At the DFT (LDA) level, L10 NiFe (space group P4/mmm) (remark: not the ground state) shows a N(E) within ~0.4 eV of E$_F$ of 1.306 states/eV per atom and a largest atomic spin magnetic moment of 2.236 Bohr magnetons. In the lab, Fe0.5Ni0.5 (alloy, Fm-3m) shows an ordered moment of 2.6 μB (for Fe, neutron diffraction and magnetometry).
At the DFT-r2SCAN level, the (100) surface of BiIrS (space group P213) (ending in BiS over Ir, from the bulk band edges) shows a surface ionization energy of 5.0 eV.
At the r2SCAN+rVV10 level, KHf$_2$Te$_4$ (space group C2/m) shows a normalized first moment of the occupied Te 5p projected density of states about E$_F$ of -3.43 eV.
According to DFT-r2SCAN, CaFeOS (space group P6$_3$mc) has a 3d-projected electron count per Fe site in the occupied bands of 6.4, a VBM-referenced center of mass of the occupied Fe 3d partial DOS of -3.19 eV, a 2p-projected electron count per O site in the occupied bands of 5.3, a VBM-referenced center of mass of the occupied O 2p partial DOS of -4.19 eV, a 3p-projected electron count per S site in the occupied bands of 5.1 and a VBM-referenced center of mass of the occupied S 3p partial DOS of -4.29 eV.
According to DFT-r2SCAN, Pt$_5$PdZn$_4$ (space group P4/mmm) has a mass per unit volume of 15.48 g cm⁻³, an average distance from each atom to its closest neighbor of 2.667 Å, a lattice constant a of 2.825 Å, a c-axis length of 18.06 Å and an average distance from the Pd site to its 14 nearest neighbors of 2.941 Å.
At the r2SCAN+U+rVV10 level, KNa$_2$CrBr$_6$ (space group R3) shows a nearest-neighbour Cr–Br distance of 2.53 Å, a nearest-neighbour Na–Br distance of 2.85 Å and a nearest-neighbour K–Br distance of 3.11 Å.
According to r2SCAN+rVV10, NiVTe5 (space group Cmcm) has a Ni 3d PDOS at E$_F$ (states/eV/Ni atom) of 0.19, a V 3d PDOS at E$_F$ (states/eV/V atom) of 0.65, a Te 5s PDOS at E$_F$ (states/eV/Te atom) of 0.011 and a Te 5p PDOS at E$_F$ (states/eV/Te atom) of 0.26.
At the DFT-r2SCAN level, Mg$_3$Pd$_2$In$_2$ (space group R$\bar{3}$m) shows a ħω_p (intraband, unscreened) of 6.30 eV, a minimum unscreened plasma energy over polarizations of 3.57 eV, a lowest bulk plasmon energy of 12.48 eV, a plasmonic figure of merit −ε′/ε″ at 633 nm of 0.22, a solar absorptance at zero transmittance of 32 % and a T$_{vis}$ of a 10 nm film of 23 %.
At the DFT-PBEsol level, Co2B (space group I4/mcm) shows a N(E) within ~0.4 eV of E$_F$ of 1.061 states/eV per atom, a spin polarization around the Fermi energy of -47.30 % and a largest atomic spin magnetic moment of 0.950 Bohr magnetons. As measured, it has an ordered moment of 0.8 μB (tetragonal CuAl2-type, for Co).
According to r2SCAN with HSE06 band edges, a Si dopant on a B site in BaSb$_2$B$_2$O$_7$ (space group R32) (at the defect's most favorable μ limit) has a defect formation energy at mid-gap of 0.20 eV.
At the HISS level, ZnPbSn$_2$S$_2$Se$_2$ (space group P2/m) shows a calculated VBM–CBM gap of 0.0 eV.
According to r2SCAN+rVV10, La$_2$Te$_5$ (space group Cmcm) has an interband imaginary permittivity ε″ at 0.5 eV of 24, an interband imaginary permittivity ε″ at 0.75 eV of 9.1, an interband imaginary permittivity ε″ at 1 eV of 4.7, an interband imaginary permittivity ε″ at 1.25 eV of 3.1, an interband imaginary permittivity ε″ at 1.5 eV of 2.4 and an interband imaginary permittivity ε″ at 2 eV of 2.4.